First-principles data

- berthierite (FeSb₂S₄): RPBE spin moment per Fe atom 3.16 μ_B
- L12 Ni₃Fe: B3LYP spin moment per Fe atom 3.47 μ_B, spin moment per Ni atom 0.96 μ_B; vs experimental value: ordered moment = 2.97 μB (Cu3Au type, for Fe, ordered, neutron diffraction), ordered moment = 0.62 μB (Cu3Au type (L1_2), for Ni, 298 K, neutron diffraction and magnetization)
- Heusler SnVFe₂: r2SCAN meta-GGA spin moment per Fe atom 2.22 μ_B
- BaFe12O19 (P63/mmc), on the r2SCAN+U structure: r2SCAN with its own U and V spin moment per Fe atom 4.01 μ_B; vs experimental value: ordered moment = 4.27 μB (single crystal, for Fe, 4 K, single-crystal neutron diffraction)